Simulation summary

[r²SCAN] double perovskite Ba2YReO6: E_form = -2.92 eV per atom
[r²SCAN] LaNi2Al (space group R-3m): bare intraband plasma frequency ħω_p = 4.77 eV, smallest principal Drude plasma energy ħω_p = 3.70 eV, lowest plasmon energy ħω_pl = 12.84 eV, −ε1/ε2 at 633 nm = 0.32, fraction of incident sunlight absorbed by an opaque specimen = 39 %, luminous transmittance T_lum for a 10 nm thin film = 29 %
[HSE06] NiAs-type CoS (space group P6_3/mmc, hexagonal): volume = 12.2 Å³ per atom; vs experimental value: volume 12.66 Å³/atom (diffraction)
[r²SCAN] ZnGe0.875Si0.125P2 (space group I-42d, tetragonal), random-alloy phase: mixing energy per atom (ΔE_mix) = 0.5 meV atom⁻¹, interaction parameter Ω = 0.020 eV per shared site, mass per unit volume = 4.08 g cm⁻³, excess volume over the linear Vegard interpolation between end members = 0.0 %
[r2SCAN+U] CoRhAsO6 (space group P-31c): mean vibrational wavenumber of the Co sublattice = 187 cm⁻¹, mean vibrational wavenumber of the Rh sublattice = 278 cm⁻¹, mean vibrational wavenumber of the As sublattice = 272 cm⁻¹, mean vibrational wavenumber of the O sublattice = 484 cm⁻¹
[r2SCAN+rVV10 with HSE06 band edges] film of orthorhombic SrHfO3(001) on tetragonal AlInP2(100) [zincblende (110)]: valence-band offset (SrHfO3 minus AlInP2) = -3.14 eV, conduction-band offset (SrHfO3 minus AlInP2) = 0.417 eV
[r2SCAN with spin–orbit coupling] Rb2PbO3 (space group Cmc21), electrons: peak thermoelectric power factor per relaxation time at 300 K = 2.9 ×10¹⁰ W/(m K² s), peak thermoelectric power factor per relaxation time at 600 K = 7.8 ×10¹⁰ W/(m K² s), peak thermoelectric power factor per relaxation time at 900 K = 13 ×10¹⁰ W/(m K² s)
[r2SCAN shifted to the HSE06 gap] Sr3Ga2N4 (space group C2/c, monoclinic): zero-frequency electronic refractive index = 2.34, high-frequency dielectric constant ε∞ = 5.48, n at 589 nm = 2.47, birefringence Δn at long wavelengths = 0.065, optical anisotropy Δn (589 nm) = 0.070, threshold energy for direct absorption of 1 per micrometer = 2.85 eV
[HSE06] TaNbGe (space group Fmmm, orthorhombic), uniaxially strained by -2% along [001]: volume = 16.6 Å³ per atom
[SevenNet-0 (machine-learned potential)] AlSnO3 (space group P-31m, trigonal): lowest zone-center optical phonon frequency (negative if imaginary) = 124.7 cm⁻¹
[HSE06+D3] C7H7BrN2S (space group P-1, triclinic), P = 2 GPa: unit-cell edge length a = 5.082 angstrom, lattice constant b = 8.392 angstrom, unit-cell parameter c = 9.144 angstrom, mass per unit volume = 2.018 g cm⁻³, mean NN distance = 1.188 angstrom; vs experimental value: C7H7BrN2S (P-1): a = 5.531, b = 8.532, c = 9.425 Å (single crystal, 100 K, single-crystal X-ray diffraction, on the paper's own axes)
[LDA (VWN)] VRu3 (space group Pm-3m): near-Fermi-level density of states (DOS, window half-width ≈ 0.2 eV) = 1.171 states/eV per atom, average band velocity magnitude at EF = 4.297 10⁵ m/s
[PBEsol] AlB2-type LuB2 (space group P6/mmm, hexagonal): unit-cell edge length a = 3.213 angstrom, unit-cell parameter c = 3.661 angstrom; vs experimental value: a = 3.246, c = 3.704 Å (hexagonal)
[r²SCAN] tetragonal HgO (remark: metallic, and in good metals electrons carry most of the heat): bulk/shear modulus ratio = 10.5, longitudinal sound velocity vL = 3.42 km s⁻¹, speed of sound (transverse waves) = 1.00 km s⁻¹, average speed of sound = 1.14 km s⁻¹, ΘD = 139 K, κL,min = 0.51 W/m-K
[r2SCAN+U] NiCoScF7 (space group P-1, triclinic): maximum magnetic moment on an individual atom = 2.65 μ_B, μ_0M_s = 0.05 T, energy advantage of parallel spin alignment over the best alternative arrangement = -15 meV per magnetic atom
[HSE06 with spin–orbit coupling] Sr4Al6O12Te (space group I-43m, cubic), negative charge carriers (e⁻): Seebeck coefficient S at T = 300 K and doping concentration 1e+18 cm⁻³ = -369 uV/K, Seebeck coefficient S at T = 300 K and doping concentration 1e+19 cm⁻³ = -182 uV/K, Seebeck coefficient S at T = 300 K and doping concentration 1e+20 cm⁻³ = -54 uV/K
[a dielectric-dependent hybrid with spin–orbit coupling] β-(In0.25Ga0.75)2O3/β-(In0.125Ga0.875)2O3 heterojunction (substrate: β-(In0.125Ga0.875)2O3(001)): conduction-band offset (β-(In0.125Ga0.875)2O3 minus β-(In0.25Ga0.75)2O3) = 0.127 eV, calculated bandgap of β-(In0.25Ga0.75)2O3 = 4.559 eV, calculated bandgap of β-(In0.125Ga0.875)2O3 = 4.739 eV
[r²SCAN] HfTaCo (space group Fmmm): ρλ figure of merit along the worst transport axis = 23.0 ×10⁻¹⁶ Ω m²
[r2SCAN with spin–orbit coupling] Pb3O4 (space group Pbam, orthorhombic), negative charge carriers (e⁻): Seebeck coefficient S at T = 900 K and doping concentration 1e+18 cm⁻³ = -632 uV/K, Seebeck coefficient S at T = 900 K and doping concentration 1e+19 cm⁻³ = -436 uV/K, Seebeck coefficient S at T = 900 K and doping concentration 1e+20 cm⁻³ = -244 uV/K, Seebeck coefficient S at T = 900 K and doping concentration 1e+21 cm⁻³ = -88 uV/K
[HSE06] Magnéli phase Ti6O11: calculated band gap Eg = 1.09 eV
[r²SCAN] TiMoB3 (space group Cmcm, orthorhombic): Drude plasma frequency = 4.66 eV, root-mean-square Fermi velocity = 5.06 ×10⁵ m/s, ρλ = 12.2 ×10⁻¹⁶ Ω m², minimum plasma frequency = 4.34 eV, largest intraband plasma frequency = 4.83 eV, best-axis ρλ = 11.3 ×10⁻¹⁶ Ω m²
[r2SCAN+U] RaCo2(PO4)2 (space group R-3, rhombohedral): magnitude of the Co spin magnetic moment with spin-orbit coupling = 2.63 μ_B, total spin mag. moment incl. SO coupling = 5.99 μB per formula unit
[r²SCAN] LaRuGa (space group C2/m, monoclinic): average Bader charge of La = 1.22 e, average Bader charge of Ru = -1.00 e, average Bader charge of Ga = -0.22 e
[r2SCAN+rVV10 shifted to the HSE06 gap] C18H17NO3S (space group P-1): zero-frequency electronic refractive index = 1.91, high-frequency dielectric constant ε∞ = 3.66, n at 589 nm = 2.04, birefringence Δn at long wavelengths = 0.617, optical anisotropy Δn (589 nm) = 0.816, Abbe number Vd = 7.1
[r²SCAN] TiVS3 (space group P21/m): number of 3d electrons per titanium atom in filled states = 2.8, centroid of the occupied Ti 3d PDOS (EF = 0) = -3.11 eV, number of 3d electrons per vanadium atom in filled states = 3.7, centroid of the occupied V 3d PDOS (EF = 0) = -2.39 eV, number of 3p electrons per sulfur atom in filled states = 4.6, centroid of the occupied S 3p PDOS (EF = 0) = -4.01 eV
[r2SCAN with spin–orbit coupling] CuAl2AsSe2 (space group I-4m2, tetragonal), holes (remark: The undoped crystal's own electrons and holes change the coefficient by 10 μV/K or more up to 10¹⁸ per cm³ at 900 K, and the second set's often at heavier doping and lower temperature too. Those values hang on the gap, and on giving electrons and holes the same relaxation time. r2SCAN usually makes a gap too narrow. HSE06 gives these bands a gap of 1.77 eV): peak τ-scaled power factor σS²/τ at 300 K under the constraint abs(S) ≥ 100 μV K⁻¹ = 13 ×10¹⁰ W/(m K² s)
[r²SCAN] SrB6 (space group Pm-3m), neutral Sr vacancy, Sr-rich: formation energy E_f = 5.83 eV
[r²SCAN] ordered Ba0.5Sr0.5Al (space group Amm2, orthorhombic): E_form = -0.19 eV per atom
[r2SCAN+rVV10] Rb6AuI3Cl2 (space group C2/m, monoclinic): calculated min. direct gap (incl. SOC) = 3.69 eV
[r²SCAN] Ga3RhO6 (space group P2_1/m, monoclinic): volume = 10.8 Å³ per atom
[r2SCAN+rVV10] Fr3MnH5 (space group I4/mcm, tetragonal): DOS effective mass md* of the conduction band = 5.9 m0, effective conduction band density of states (300 K) = 3.6e+20 per cm³, energy of the next same-spin conduction band above the lowest conduction band = 0.00 eV, valence-band hole effective mass = 0.68 m0, density-of-states mass md* for holes = 0.65 m0, valence band effective density of states Nv at 300 K = 1.3e+19 per cm³
[r2SCAN+rVV10] 1L-MoS2 on an Ir(111) electrode: work per unit area to rigidly separate the interface = 1.49 J/m^2, interlayer distance = 2.28 angstrom, WF of the contact = 5.60 eV, vacuum-level shift ΔE_vac upon sheet adsorption = -0.675 eV